Calculated properties

With r²SCAN+rVV10, we obtain for YBaS₂F (#123) a main component V_zz of the EFG tensor at Ba of -1.62 ×10²¹ V/m², an EFG asymmetry parameter η at the Ba site of 0.00, an unsigned quadrupole coupling constant (QCC) of Ba of 9.27 MHz, a highest NQR transition frequency for Ba of 4.63 MHz, a main component V_zz of the EFG tensor at Y of -3.73 ×10²¹ V/m² and an EFG asymmetry parameter η at the Y site of 0.00.

With HSE, we obtain for Ag₂BiF₆ (silver bismuth fluoride) (#31) a highest Ag on-site moment magnitude within atom-centered spheres of 0.34 μB.

Calculations on ordered Ba₀.₅Sr₀.₅As₂ (#6) (600 K) with r²SCAN+rVV10 yield a frequency ω at which the normalized cumulative κ_L reaches 50% of 43 cm⁻¹ and a frequency ω at which the normalized cumulative κ_L reaches 90% of 101 cm⁻¹.

With HSE, we obtain for LaN (lanthanum nitride) (#160) a theoretical electronic band gap of 1.69 eV.

With r²SCAN+rVV10 with HSE06 band edges, we obtain for F incorporated on the Te sublattice (FTe) in SnBa₃TeS₄ (#63) (defect formation energy minimized over growth conditions) a midgap formation energy of 1.55 eV.

Calculations on the Ta-Nb-Co compound TaNbCo (#125) with GGA-PBEsol yield an average volume per atom of 15.1 A^3/atom.

Calculations on the Mg-Ti-Fe-Rh compound Mg₂TiFeRh₄ (#123) with r²SCAN with spin–orbit coupling yield a μ_orb of Ti (spins ∥ c) of -0.004 μB and a titanium orbital moment m_orb for S ∥ a of -0.006 μB.

With r²SCAN, we obtain for ScTiAs (P4/nmm) a second-order elastic constant C11 of 172 GPa, a second-order elastic constant C12 of 97.0 GPa, a second-order elastic constant C13 of 67.4 GPa, a second-order elastic constant C33 of 229 GPa, a second-order elastic constant C44 of 74.0 GPa and a second-order elastic constant C66 of 102 GPa.

With GGA-PBEsol, we obtain for the Ti-Cr-Zn compound Ti₂CrZn (#123) an elastic modulus C13 of 109.1 GPa, an elastic modulus C33 of 172.4 GPa, an elastic modulus C44 of 31.05 GPa, a Poisson's ratio (Voigt–Reuss–Hill average) of 0.361, an isotropic aggregate V_P of 5.701 km s⁻¹ and a v_t (polycrystal) of 2.659 km s⁻¹.

With GGA-PBEsol, we obtain for InN (indium nitride) (#136) an average volume per atom of 16.1 A^3/atom. As measured, InN (P63mc) has a volume of 15.39 Å³/atom (diffraction).

Calculations on the Ba-Sr-Rh-Ir compound Ba₂Sr₆RhIr (#225) with r²SCAN yield an unscreened plasma frequency of 2.15 eV, a v_F,rms of 3.89 ×10⁵ m/s, a resistivity–mean free path product (ρλ) of 43.4 ×10⁻¹⁶ Ω m² and a transport spin polarization P_t of -33 %.

With r²SCAN, we obtain for amorphous 52.7In₂O₃-36.6ZnO-10.7HfO₂ (mol%) (remark: a learned potential made the glass) an ε(0) of 17.1.